Calculated properties

Li2Mo2O7 (P-1, no. 2) was studied in r2SCAN+rVV10, where its shear modulus G equals 23 GPa and its tensile modulus equals 59 GPa. NdAgAs2 (Pnma) was studied in r²SCAN, where its cell volume per atom equals 21.9 Å³ per atom. As measured, NdAgAs2 (Pmmn) has a volume of 21.34 Å³/atom (diffraction). Within r2SCAN+rVV10, InSnF3 (Cmc21, no. 36) is found to have a mh* (DOS) of 5.6 m₀, a Nv at 300 K of 3.3e+20 per cm³ and an energy separation between the two highest valence bands of 0.00 eV. Within r²SCAN, CeThNi2Ge2 (P-3m1, no. 164) is found to have a cell volume per atom of 19.7 Å³ per atom. La3Cu2O7 (I4/mmm, no. 139) was studied in PBEsol+DMFT, where its largest screened d-shell local moment in the paramagnetic phase equals 0.199 μB, its maximum short-time (τ = 0) d-shell moment equals 0.933 μB and its quasiparticle mass renormalisation equals 1.715. Within r²SCAN, Sc6NiIn2 (P-62m, no. 189) is found to have a number of electrons in occupied 5p states per In atom of 2.8 and an In 5p-band center vs. EF (occupied states) of -1.87 eV. Within r2SCAN+rVV10, AgMnInTe3 (Cm, no. 8) is found to have an electron effective mass along [010] of 0.17 m₀, an electron effective mass me* at 16° to [10−1] of 0.26 m₀ and an electron effective mass me* at 30° to [101] of 0.38 m₀. Within r²SCAN, Pa2RhC2 (I4/mmm) is found to have a Rh-site Vzz of -18.2 ×10²¹ V/m², a Rh quadrupolar asymmetry parameter ηQ of 0.00, a C-site Vzz of 0.42 ×10²¹ V/m² and a C quadrupolar asymmetry parameter ηQ of 0.00. ordered CaBr0.5Cl1.5 (C2/m, no. 12) was studied in r2SCAN+rVV10 shifted to the HSE06 gap, where its direct absorption edge (α = 1 μm⁻¹) equals 6.62 eV, its theoretical absorption edge offset above Eg equals 0.28 eV, its direct absorption edge (α = 10 μm⁻¹) equals 6.95 eV, its optical absorption coefficient for vertical transitions at a wavelength of 589 nm equals 0.00 per μm and its ideal PCE at 0.5 μm absorber thickness (direct transitions only) equals 0.0 %. Electrons in Zr2Ni2AlSb (I-42d) was studied in HSE06 + spin-orbit coupling, where its 300 K Seebeck coefficient when doped to 1e+18 carriers per cubic centimeter equals -519 μV/K, its 300 K Seebeck coefficient when doped to 1e+19 carriers per cubic centimeter equals -327 μV/K, its 300 K Seebeck coefficient when doped to 1e+20 carriers per cubic centimeter equals -156 μV/K and its 300 K Seebeck coefficient when doped to 1e+21 carriers per cubic centimeter equals -39 μV/K. CoPt2 (Immm, no. 71) (on the lattice of RhPt2) was studied in r²SCAN, where its net magnetization equals 0.93 μ_B/atom. SrCa2Zn4 (001) (Immm, no. 71) (terminated by Ca over Zn) was studied in r²SCAN, where its surface relaxation Δz of the outer Ca atoms (relative to the slab center, outward positive) equals -0.05 Å.